Experiment gives Sr2ReNiO6 (I4/m, Z = 2, diffraction) a unit cell volume of 243.5 Å³.

Experiments find that Zn2SiO4 (Imma, Z = 8, diffraction) has a unit cell volume of 554.6 Å³.

Experiment gives LaCuSO (P4/nmm, Z = 2, diffraction) a unit cell volume of 136 Å³.

Experiment gives MnBe2 (MgZn2 type (C14), P63/mmc, 12 atoms per cell) a unit cell volume of 107.1 Å³.

Experiments find that KFeCl3 (Pnma, Z = 4, diffraction) has a unit cell volume of 474.2 Å³.

Experiment gives ReAgH8C2N2O4 (P-1, 36 atoms per cell, 100 K, diffraction) a unit cell volume of 377.3 Å³.

Experiment gives AgNO3 (Pbca, Z = 8, diffraction) a unit cell volume of 518.6 Å³.

Experiment gives WC (hexagonal, P-6m2, 2 atoms per cell) a unit cell volume of 20.39 Å³.

Experiments find that Cs2NaCrF6 (12L elpasolite, Cs2NaCrF6 type, R-3m, hexagonal axes, 60 atoms per cell) has a unit cell volume of 1017 Å³.

Experiment gives La2Sb (I4/mmm, 12 atoms per cell, powder, 298 K, X-ray diffraction) a unit cell volume of 386.5 Å³.

Experiment gives BH4C3N2Cl3 (P-1, Z = 2, 173 K, diffraction) a unit cell volume of 348.7 Å³.

Experiments find that Sr4Ni3O9 (P321, Z = 3) has a unit cell volume of 604.8 Å³.

Experiments find that CsErS2 (R-3m, hexagonal axes, Z = 3) has a unit cell volume of 339.3 Å³.

Experiments find that Po (Pm-3m, 1 atom, 283 K, diffraction) has a unit cell volume of 37.43 Å³.

Experiment gives Fe3H6PbS2O14 (R-3m, hexagonal axes, 156 atoms per cell, diffraction) a unit cell volume of 1556 Å³.

Experiments find that ZnH13C5N2Cl3 (P21, Z = 2, 293 K, diffraction) has a unit cell volume of 538.1 Å³.

Experiments find that YCu (Pm-3m, Z = 1) has a unit cell volume of 42 Å³.

Experiments find that Sc2Ni21B6 (Fm-3m, Z = 4, 298 K) has a unit cell volume of 1186 Å³.

Experiments find that AlSb (zincblende, F-43m, Z = 4, 293 K) has a unit cell volume of 230.3 Å³.

Experiment gives Fe3Ge (hexagonal D0_19 (ε), P63/mmc, Z = 2) a unit cell volume of 98.44 Å³.

Experiments find that TlMnF3 (Pm-3m, Z = 1) has a unit cell volume of 77.31 Å³.

Experiments find that ZnH14C4S2N2O7 (P-1, Z = 2, 296 K, diffraction) has a unit cell volume of 541.4 Å³.

Experiments find that Cs2NaGdF6 (Fm-3m, Z = 4, single crystal, 293 K, single-crystal X-ray diffraction) has a unit cell volume of 759.8 Å³.

Experiments find that MgFe2O4 (spinel, Fd-3m, Z = 8, 298 K) has a unit cell volume of 584.3 Å³.